First-principles data

| Compound | Symmetry | System | Method | Cell volume per atom [A^3/atom] | observed |
|---|---|---|---|---|---|
| scheelite-type hafnium germanate | - | - | B3LYP | 11 | volume 10.34 Å³/atom (diffraction) |
| Na3P | Pmmn | - | r²SCAN | 21 | Na3P (P63/mmc): volume 23.32 Å³/atom (165 K, diffraction) |
| hexagonal iron monosulfide | P63/mmc | - | BLYP | 13 | FeS (P-62c): volume 15.09 Å³/atom (diffraction) |
| trigonal TaSnTiSe6 | P3m1 | - | r2SCAN+D3(BJ) | 23 | - |
| orthorhombic Mo2Re2TaTi | Imm2 | 1/1 superlattice | PET-OMAD-S (machine-learned potential) | 16 | - |
| orthorhombic Pb3Mg2S3Se2 | Imm2 | - | GGA-PBEsol | 24 | - |
| trigonal Cd2BeS3 | P-3m1 | - | GGA-PBEsol | 17 | - |
| monoclinic Co3Tb2Si5 | C2/c | - | r²SCAN | 15 | volume 14.81 Å³/atom (diffraction) |
| CaCu6Ge2 | P4/mmm | - | PET-OMAD-S (machine-learned potential) | 14 | - |
| tetragonal Zn3La2Ca | P4/mmm | - | DFT-LDA | 24 | - |
| Li5AlF8 | P4332 | - | r²SCAN | 9 | - |
| SrAuO2 | C2/m | - | r²SCAN | 16 | - |
| trigonal PbScIO6 | P312 | - | HSE | 15 | - |
| orthorhombic PdCuCs2O4 | Amm2 | - | r²SCAN | 23 | - |
| monoclinic Nd2PrK3S6 | C2/m | - | r2SCAN+rVV10 | 28 | - |
| Ti2CoAl3 | R-3m | at 2 GPa | MS-PBEl | 15 | - |